Computed values

Within r2SCAN+U, MoGdSr2O6 (No. 14) is found to have a rms displacement along one axis at 0 K (Sr) of 0.042 Å, a rms displacement along one axis at 0 K (Gd) of 0.030 Å, a rms displacement along one axis at 0 K (Mo) of 0.031 Å and a rms displacement along one axis at 0 K (O) of 0.061 Å.
Within DFT-r2SCAN, tetragonal ReFeSr2O6 is found to have a calculated band gap of 0.00 eV.
Within DFT-r2SCAN, AuCuY2O4 (No. 187) (calculated at 300 K) is found to have a lattice thermal conductivity within one 100 nm grain (a) of 6.4 W/(m K), a lattice thermal conductivity within one 100 nm grain (b) of 6.4 W/(m K) and a lattice thermal conductivity within one 100 nm grain (c) of 5.5 W/(m K).
La2Ir2Ni (Immm) (+4.5% biaxial strain in the (001) plane, other dimensions held) was studied in DFT-PBEsol, where its lowest optical phonon at the zone centre (negative if imaginary) equals 53.11 cm⁻¹.
Within DFT-HSE06, Ga4AlNP4 (No. 160) (-4.5% (0001) biaxial strain) is found to have a calculated smallest direct gap of 0.591 eV, an energy relative to the unstrained cell of 54.78 meV/atom and a mean in-plane stress, positive in tension of -11.35 GPa.
Experiment gives PbS (Fm-3m) a C44 of 24.8 GPa (cubic). galena (PbS) (No. 225) was studied in HSEsol, where its elastic constant C33 equals 155 GPa, its elastic constant C44 equals 21.8 GPa and its elastic constant C66 equals 21.8 GPa.
Within DFT-r2SCAN, Ga3Zn5 (No. 65) is found to have an absorption of a small sphere in water (400 to 700 nm) of 4.0 μm²/μm³ and an absorption of a small sphere in water (700 to 1350 nm) of 0.91 μm²/μm³.
Within DFT-r2SCAN, the (001) face of Ga2Mn3 (No. 139) is found to have a surface energy of 1.69 J/m².
Within DFT-r2SCAN, amorphous Y0.8Al0.2O1.5 on SiGe (remark: a learned potential made the glass; this method failed its lab check) is found to have an insulator density of 4.629 g/cm³ and an insulator's optical permittivity of 3.567.
Within r2SCAN+rVV10, Y2LaSr2Se4I2 (No. 107) is found to have a formation energy of -2.02 eV per atom.
Within r2SCAN with HSE06 band edges, Mg-site Cu (Cu_Mg) in Mg3As2 (No. 206) (in the growth environment that most promotes this defect) (remark: further charges may be stable) is found to have a formation energy with Fermi level in mid gap of 0.98 eV.
Cr5AlS8 (No. 216) was studied in DFT-r2SCAN, where its electrons per atom (filled shells, Al 3p) equals 1.6, its electrons per atom (filled shells, Cr 3d) equals 4.7, its band centre from the valence band top (filled shells, Cr 3d) equals -2.52 eV, its electrons per atom (filled shells, S 3p) equals 4.7 and its band centre from the valence band top (filled shells, S 3p) equals -3.89 eV.
KNiAsO4·H2O (No. 31) was studied in r2SCAN+U, where its hole mass (along a) equals 2.7 m_e and its hole mass (along c) equals 31 m_e.
Rb3K3HgF8 (R-3m) was studied in DFT-r2SCAN, where its mean on site force constant (Rb) equals 46 N/m, its mean on site force constant (K) equals 46 N/m, its mean on site force constant (Hg) equals 143 N/m and its mean on site force constant (F) equals 47 N/m.
Within r2SCAN+rVV10 shifted to the HSE06 gap, Pb3Ag2Br8 (No. 12) is found to have a refractive index at long wavelengths of 2.16, an electronic permittivity of 4.67, a refractive index at 589 nm of 2.26, a birefringence at long wavelengths of 0.072, a birefringence at 589 nm of 0.081 and a Abbe number of 15.
Within DFT-r2SCAN, GaNaH3 (No. 14) is found to have a net magnetic moment of 0.00 μB per atom.
Within DFT-r2SCAN, the neutral O vacancy (V_O) (site 3 of 3) in CrBaSeO6 (No. 5) (pure-element reservoirs, 27-atom supercell) is found to have a formation energy of 1.76 eV.
Rh3BSb (No. 2) was studied in DFT-r2SCAN, where its shear modulus equals 72 GPa and its Young's modulus equals 193 GPa.
Fe10TiY (No. 47) was studied in DFT-r2SCAN, where its volume equals 14.1 Å³ per atom.
Within r2SCAN+SOC, conduction-band electrons in Ta4Ca5O15 (No. 164) is found to have a Seebeck coefficient at 600 K (doping 1e+18 per cm³) of -663 μV/K, a Seebeck coefficient at 600 K (doping 1e+19 per cm³) of -466 μV/K, a Seebeck coefficient at 600 K (doping 1e+20 per cm³) of -278 μV/K and a Seebeck coefficient at 600 K (doping 1e+21 per cm³) of -124 μV/K.
Within DFT (LDA), SnGe12Si3 (No. 156) (+1.5% (0001) biaxial strain) is found to have a volume of 22.9 Å³ per atom.
The Ti 2p3/2 core level of Ba4Zr3TiO12 (I4mm) was studied in DFT-HSE06, where its binding energy from the valence band top equals 455.58 eV.
Al6Ga2Ni (No. 71) was studied in DFT-r2SCAN, where its mean interband ε2 from 800 to 2500 nm equals 20.
Within DFT-r2SCAN, AlGa2RuBa (No. 123) is found to have a formation energy of -0.51 eV per atom.
Within MS-PBEl, hexagonal close-packed Ru (+1.6% (0001) biaxial strain, out-of-plane dimension fixed) is found to have a density of states within about 0.2 eV of the Fermi level of 0.786 states/eV per atom, a mean Fermi velocity of 6.781 10⁵ m/s, an energy relative to the unstrained cell of 16.33 meV/atom and a mean in-plane stress, positive in tension of 12.01 GPa.
GeS (P21/m) was studied in HSE06+SOC, where its undoped conductivity over relaxation time (third, 300 K) equals 5e-05 ×10¹⁸ per Ω m s, its undoped conductivity over relaxation time (third, 600 K) equals 0.012 ×10¹⁸ per Ω m s and its undoped conductivity over relaxation time (third, 900 K) equals 0.098 ×10¹⁸ per Ω m s.
Within r2SCAN+rVV10, Np3YCs4S8 (No. 166) is found to have a formation energy of -1.99 eV per atom.
Interstitial Ca in CaCuAs (P63/mmc) (in the growth that favours it most) was studied in r2SCAN with HSE06 band edges (remark: further charges may be stable), where its formation energy with Fermi level at valence band top (charge +2) equals 4.58 eV, its formation energy with Fermi level at valence band top (charge +1) equals 4.81 eV and its formation energy with Fermi level at valence band top (charge 0) equals 5.27 eV.
Within DFT-HSE06, the (100) face of ZnHg2Cd2S5 (No. 119) (4.0 Å thick film) is found to have a calculated band gap of 2.60 eV.
Cu2Y2Te (No. 187) was studied in PBEsol+SOC, where its resistivity at 300 K equals 43.0 μΩ cm.
Within DFT-r2SCAN, Zn2Pt6Pd (No. 12) is found to have a volume of 14.9 Å³ per atom.
Measurements on C10H8N6 (P21) find a volume of 9.85 Å³/atom (296 K, diffraction). Within rVV10, C10H8N6 (No. 4) is found to have a volume of 10.1 Å³ per atom.